DFT results

Calculations on orthorhombic Yb$_{2}$BiO$_{2}$(AsO$_{4}$) in Cmc2$_{1}$, No. 36 with DFT-r2SCAN yield a site moments (Yb) of 0.13 μB.
With DFT-r2SCAN, we obtain for hexagonal perovskite Ba$_{3}$MgRu$_{2}$O$_{9}$ an energy above hull of 0.0 meV/atom, a cohesive energy of 5.40 eV/atom and a density of 6.35 g/cm³.
Calculations on the Y 3d core level of cubic YRh$_{3}$C in Pm-3m, No. 221 (reference: yttrium, in space group 194) with DFT-r2SCAN yield a binding energy from the Fermi level of 156.11 eV, a binding energy shift of 0.31 eV, an initial state part of the shift of -0.48 eV and a screening part of the shift of 0.79 eV.
Calculations on tetragonal CaCdSi$_{2}$P$_{4}$ in I-4, No. 82 with DFT-r2SCAN yield a volume of 21.9 Å³ per atom.
With r²SCAN with hybrid band edges, we obtain for amorphous B0.6Si0.4O1.46N0.16 on 4H-SiC (remark: a learned potential made the glass; this method failed a lab check: barrier for electrons) an electron barrier of 3.603 eV.
Calculations on triclinic RbNpI$_{2}$Br$_{6}$ in P-1, No. 2 with r²SCAN+rVV10 yield a mean Bader basin volume (Rb) of 30.7 Å³, a mean Bader basin volume (Np) of 18.4 Å³, a mean Bader basin volume (I) of 45.6 Å³ and a mean Bader basin volume (Br) of 38.4 Å³.
Calculations on tetragonal MgIr$_{2}$Ga in P4/mmm, No. 123 with DFT-r2SCAN yield an absorption of a small sphere in water (400 to 700 nm) of 18 μm²/μm³ and an absorption of a small sphere in water (700 to 1350 nm) of 9.5 μm²/μm³.
Calculations on tetragonal La$_{2}$ZnGa$_{10}$ in I4/mmm, No. 139 with DFT-r2SCAN yield an interband ε2 (0.5 eV) of 81, an interband ε2 (0.75 eV) of 51, an interband ε2 (1 eV) of 42, an interband ε2 (1.25 eV) of 39, an interband ε2 (1.5 eV) of 38 and an interband ε2 (2 eV) of 28.
Calculations on orthorhombic Mg$_{3}$CoO$_{4}$ in Cmmm, No. 65 (600 K) with r²SCAN+U yield a median free path (heat carriers) of 28 nm, a median speed (heat carriers) of 5.0 km/s and a median lifetime (heat carriers) of 4.9 ps.
Calculations on monoclinic Ba$_{2}$Ir$_{2}$Sn in C2/c, No. 15 with DFT-r2SCAN yield a wavelength (dip in reflectance) of 420 nm and a reflectance (dip in reflectance) of 43 %.
Calculations on hexagonal Mg$_{2}$SeS in P-6m2, No. 187 with DFT-HSE06 yield a calculated least direct gap of 3.71 eV and a calculated band gap with spin-orbit coupling of 3.47 eV.
With r²SCAN with HSE06 band edges, we obtain for a Ca monovacancy ($\mathrm{V_{Ca}}$) in cubic Ca$_{2}$NF in Fd-3m, No. 227 (at the defect's most favorable μ limit) a formation energy with Fermi level at valence band top (charge +4) of 0.14 eV, a formation energy with Fermi level at valence band top (charge +3) of 0.83 eV, a formation energy with Fermi level at valence band top (charge -1) of 4.52 eV and a formation energy with Fermi level at valence band top (charge -2) of 6.07 eV.
Calculations on tetragonal Al$_{2}$Se$_{5}$ in I4/m, No. 87 with DFT-PBEsol yield a shear modulus (Hill average) of 23.95 GPa, a Young's modulus (Hill average) of 55.49 GPa, an elastic constant C11 of 59.16 GPa, an elastic constant C12 of -6.07 GPa and an elastic constant C13 of 14.12 GPa.
Calculations on trigonal FrTaTeO$_{6}$ in P312, No. 149 with DFT-r2SCAN yield an electrons per atom (filled shells, O 2p) of 4.9 and a band centre from the valence band top (filled shells, O 2p) of -2.06 eV.
Calculations on monoclinic RbSbO$_{2}$ in C2/c, No. 15 with DFT-r2SCAN yield a bulk modulus of 27 GPa.
Calculations on the Mg-Cl pair ($\mathrm{Mg_{Zr}}$–$\mathrm{Cl_{O}}$) in monoclinic ZrO$_{2}$ with PBE0 (remark: the host may rearrange around Cl_O(+3)) yield a binding energy (positive if they attract) (Cl_O(+3) + Mg_Zr(0) → Cl_O–Mg_Zr(+3)) of 1.56 eV.
Calculations on monoclinic AgGa$_{16}$Sn$_{7}$O$_{32}$ in Cm, No. 8 with DFT-r2SCAN yield a shear modulus of 28 GPa and a Young's modulus of 73 GPa.
Calculations on orthorhombic AgBi$_{2}$F$_{11}$ in Ibam, No. 72 with DFT-HSE06 yield a calculated band gap of 0.19 eV.
Calculations on Sr-site Li ($\mathrm{Li_{Sr}}$) in monoclinic Ba$_{5}$SrO$_{6}$ in C2/m, No. 12 (at the defect's most favorable μ limit) with r²SCAN with HSE06 band edges yield a formation energy with Fermi level at valence band top (charge +1) of 1.71 eV and a formation energy with Fermi level at valence band top (charge -1) of 2.38 eV.
With GFN1-xTB (tight binding), we obtain for Nb2Se in P4/nmm (+2% biaxial strain in the (001) plane) (remark: doubtful: it relaxed to a cell whose proportions differ from the given one's by over 8%) a volume of 17.8 Å³ per atom. Measurements on unstrained Nb2Se (C2/m) find a volume of 18.51 Å³/atom (diffraction).
With DFT-r2SCAN, we obtain for orthorhombic MgPd$_{6}$Au$_{5}$ in Cmmm, No. 65 a volume of 16.2 Å³ per atom.
With r²SCAN+rVV10, we obtain for GaSb(110) (F-43m) with a PbS(100) (Fm-3m) overlayer a work of separation of 0.496 J/m² and a shortest distance across of 2.40 Å.
With r²SCAN+rVV10, we obtain for cubic LaInSe$_{2}$ in Fd-3m, No. 227 a volume of 31.2 Å³ per atom.
With DFT-r2SCAN, we obtain for cubic Y$_{4}$RuAl$_{12}$ in Im-3m, No. 229 a plasma frequency of 3.51 eV, a rms Fermi velocity of 4.48 ×10⁵ m/s and a resistivity times mean free path of 20.1 ×10⁻¹⁶ Ω m².